Calculated properties

At the hybrid DFT (HSE06) level, LiAuS in Cmme shows a calculated band gap of 2.03 eV. According to DFT (r2SCAN), KMg2In4 in P4/mmm has a calculated band gap of 0.00 eV. At the r2SCAN+rVV10 level, Sn3Bi2Sb6 in R-3m shows a calculated band gap of 0.00 eV. At the DFT (r2SCAN) level, Cd2Os2O7 in Fd-3m shows a calculated band gap of 0.08 eV. As measured, it has a band gap of 0.08 eV (pyrochlore, resistivity).